First-principles data

Q: What does r2SCAN+rVV10 give for Ca2MgPbTe4 in P2/m, #10?
A: The cell volume per atom is 31.3 Å³ per atom.

Task: estimate the r2SCAN result for FeNi6Pd2 in C2/m, #12.
Answer: cell volume per atom 11.8 Å³ per atom

Q: What does r2SCAN-L give for TiCu2Al in P63/mmc (+0.75% biaxial strain in the (0001) plane)?
A: The cell volume per atom is 14.2 Å³ per atom.
In experiments on unstrained TiCu2Al (Fm-3m), the volume is 13.66 Å³/atom (diffraction).

Task: estimate the r2SCAN+D3(BJ) result for PtPdSeS3 in Cm.
Answer: cell volume per atom 20.2 Å³ per atom

Task: estimate the PBEsol result for NbPdGa in P-6m2.
Answer: cell volume per atom 15.4 Å³ per atom

Task: estimate the HSE12s result for L12 MnPt3 ((111) in-plane biaxial strain of +2%).
Answer: cell volume per atom 15.5 Å³ per atom
Measurements on unstrained MnPt3 (Pm-3m) find a volume of 14.83 Å³/atom (diffraction).

Task: estimate the LDA result for FLiPbSe in P4/nmm, #129.
Answer: cell volume per atom 18.3 Å³ per atom

Q: What does vdW-DF3-opt2 give for Li2PbGeTe4 in I-42m?
A: The cell volume per atom is 29.5 Å³ per atom.